formula & space group & system & theory & remark & result & expt. \\
\hline
tetragonal WRu3Si2 & P4/mmm, tetragonal & N_i^0, pure-element reservoirs, 24-atom supercell & BLYP & doubtful: it includes the strain energy of another functional's geometry & defect formation energy 0.19 eV & - \\
monoclinic PdCrBr6 & C2/m, monoclinic & - & r²SCAN+U+rVV10 & - & distance to the convex hull 104 meV atom⁻¹; volumetric mass density 4.80 g/cm3 & - \\
orthorhombic Mg3CdO4 & Cmmm, orthorhombic & - & SevenNet-0 (machine-learned potential) & - & G_VRH 67.20 GPa; Young's modulus (Voigt–Reuss–Hill average) 175.1 GPa; polycrystalline Poisson's ratio ν (Hill average) 0.303; longitudinal sound speed in the polycrystalline material 7.026 km/s; polycrystalline transverse sound velocity 3.738 km/s; θD from the mean sound velocity 563.2 K & - \\
monoclinic PbTi3O7 & P21/m, monoclinic & - & r²SCANh & - & static εr 48.0 & - \\
tetragonal Na2CsNbO4 & I-42m, tetragonal & (001) in-plane biaxial strain of -2% & r²SCAN+D3(BJ) & without LO-TO splitting & ω_max(Γ) 821 1/cm & - \\
tetragonal RhGa4Al & I4/mcm, tetragonal & - & r2SCAN & - & Rh 4d projected DOS at the Fermi level (states/eV per Rh atom) 0.31; Ga 4s projected DOS at the Fermi level (states/eV per Ga atom) 0.094; Ga 4p projected DOS at the Fermi level (states/eV per Ga atom) 0.38; Al 3p projected DOS at the Fermi level (states/eV per Al atom) 0.16 & - \\
Sr3CaMg8 & R3m & - & r2SCAN & - & ε2 at 3 eV excluding the intraband (Drude) term 7.0; ε2 at 5 eV excluding the intraband (Drude) term 2.0 & - \\
film of PbS(100) on GaAs(110) & - & - & r²SCAN+rVV10 with HSE06 band edges & - & barrier height for holes going from PbS to GaAs 0.0140 eV & - \\
tetragonal Zn3SSe2 & I-4m2, tetragonal & (001) in-plane biaxial strain of +2.4% & HSE06 & - & theoretical min. direct gap 2.516 eV & - \\
tetragonal Li2AgVS4 & P-42m, tetragonal & - & r²SCAN+rVV10 & - & vanadium electric field gradient (Vzz) 1.38 ×10²¹ V/m²; electric field gradient asymmetry η at the vanadium nucleus 0.00; absolute value of the nuclear quadrupole coupling constant of vanadium 1.73 MHz; highest ν_NQR(V) 0.371 MHz; sulfur electric field gradient (Vzz) 3.91 ×10²¹ V/m²; electric field gradient asymmetry η at the sulfur nucleus 0.83 & - \\
triclinic CaFe4(PO4)4 & P-1, triclinic & - & r²SCAN+U & - & maximum sphere-projected spin moment 3.89 μ_B & - \\
I4/mmm Pt2Si(101) on Fd-3m YRh2(111) & - & - & r²SCAN+rVV10 & - & work of interfacial separation 3.38 J/m²; minimum distance across the interface d_min 2.57 Å; contact potential difference Φ(Pt2Si) − Φ(YRh2) 1.29 eV & - \\
Sr5Mn3O12F & P63/m & - & r²SCAN+U & - & 300 K effective density of valence-band states NV 6.4e+20 cm⁻³; energy offset ΔE to the next same-spin valence band 0.00 eV; energy spacing ΔE between the α- and β-spin valence-band tops 1.20 eV & - \\
cubic HfGe & Fm-3m, cubic & - & r2SCAN & - & volumetric mass density 10.49 g/cm3; average distance from each atom to its closest neighbor 2.708 Å; lattice constant a 5.417 Å; average Ge-site bond length (6 nearest neighbors) 2.708 Å & - \\
monoclinic AgAu2Sn8 & C2/m, monoclinic & - & r2SCAN & - & spectral extent of optical hyperbolicity 0.00 eV; mean ε2 over 800–2500 nm (interband only, no Drude term) 82 & - \\
In2O3 & P63/mmc & at 2 GPa & HSE06 & without LO-TO splitting & ω_max(Γ) 630 1/cm & In2O3 (Ia-3): highest zone-centre phonon = 636 cm⁻¹ (at 10 K, by Raman spectroscopy, on a single crystal) \\